## thallium palladium neptunium sulfide TlPdNpS$_3$ (P2$_1$/m)
r2SCAN+rVV10 results
convex hull distance ΔE$_{hull}$: 103 meV atom⁻¹
E$_{coh}$: 4.58 eV atom⁻¹
density of states at the Fermi level: 0.20 per eV per atom
Sommerfeld constant without mass enhancement: 2.88 mJ/(mol K²)
density: 7.15 g/cm^3
formation energy with SOC: -1.054 eV atom⁻¹

## intermetallic RuAg$_2$Cu$_3$ (P3m1), +2.4% biaxial strain in the (0001) plane
PBEsol+DMFT results
Sommerfeld constant: 14.712 mJ/(mol K²)

## nickel telluride NiTe$_2$ (Pnnm)
PBEsol+DMFT results
Sommerfeld constant: 4.320 mJ/(mol K²)
lab value: NiTe2 (P-3m1): Sommerfeld coefficient = 4.59 mJ/(mol K²) (from the low-temperature heat capacity, on a single crystal)

## hafnium germanide Hf$_3$Ge$_2$ (P4/mbm)
r2SCAN results
specific heat (300 K): 0.180 kJ/(kg K)
molar electronic heat capacity C$_e$: 2.0 J/(mol K)

## AsGe$_3$Te$_3$Y$_8$ (R$\bar{3}$m)
r2SCAN+rVV10 results
convex hull distance ΔE$_{hull}$: 80 meV atom⁻¹
E$_{coh}$: 5.18 eV atom⁻¹
density of states at the Fermi level: 0.28 per eV per atom
Sommerfeld constant without mass enhancement: 10.1 mJ/(mol K²)
density: 5.42 g/cm^3
formation energy with SOC: -1.340 eV atom⁻¹

## V6FeCo (P4/mmm)
r2SCAN results
convex hull distance ΔE$_{hull}$: 55 meV atom⁻¹
E$_{coh}$: 4.75 eV atom⁻¹
density of states at the Fermi level: 0.53 per eV per atom
Sommerfeld constant without mass enhancement: 9.92 mJ/(mol K²)
density: 7.02 g/cm^3

## strontium oxide SrO (P6$_3$/mmc)
PET-OMAD-S (machine-learned potential) results
S_298.15: 54.46 J/(mol K)
lab value: SrO (Fm-3m): standard entropy = 54.9 J/(mol K) (298 K)

## calcium lanthanum iron oxide CaLa$_3$Fe$_4$O$_{12}$ (Pm)
r2SCAN+U results
convex hull distance ΔE$_{hull}$: 10 meV atom⁻¹
density of states at the Fermi level: 0.13 per eV per atom
Sommerfeld constant without mass enhancement: 6.2 mJ/(mol K²)
density: 6.10 g/cm^3